Hf2Zr3Co2 (space group C2/m) was studied in r2SCAN, where its states at the Fermi level per eV per atom of its element (Hf 5d) equals 1.15, its states at the Fermi level per eV per atom of its element (Zr 4d) equals 0.78 and its states at the Fermi level per eV per atom of its element (Co 3d) equals 0.53. the monocalcium aluminate(010) surface (space group P2_1/m) was studied in r2SCAN+rVV10, where its surface energy equals 1.29 J/m2. Within PET-OMat-S (machine-learned potential), CuAu-type copper indium sulfide (remark: without LO-TO splitting) is found to have a highest zone-center phonon frequency of 289 cm-1. In the lab, CuInS2 (I-42d) shows a highest zone-centre phonon of 328 cm⁻¹ (infrared spectroscopy). Ca4CoCuAg2N2 (space group I4/mmm) was studied in SevenNet-l3i5 (machine-learned potential), where its formation energy equals -0.42 eV/atom. Within r2SCAN, La2AlCrS6 (space group P2_1/c) is found to have an energy above hull of 51 meV/atom, a cohesive energy of 5.08 eV/atom and a density of 4.42 g/cm³. Within r2SCAN, Sc3IrGa2AlGe2 (space group Amm2) (remark: metallic, and in good metals electrons carry most of the heat) is found to have an electronic thermal conductivity by Wiedemann Franz at 300 K of 18 W/(m K), a bulk over shear modulus of 1.48, a longitudinal sound speed of 5.65 km/s, a transverse sound speed of 3.37 km/s, a mean sound speed of 3.73 km/s, a Debye temperature of 429 K and a minimum lattice thermal conductivity of 1.0 W/(m K). Within r2SCAN, InGa4Al3As8 (space group R3m) is found to have a hole mass (harmonic mean over directions) of 0.235 m_e. Within r2SCAN, a neutral As vacancy (next to 4 In) in In2Al3PAs4 (space group R3m) (40-atom cell) is found to have a mean outward shift of the defect site's first shell of neighbours of -0.277 Å and a largest shift of a host atom of 0.491 Å.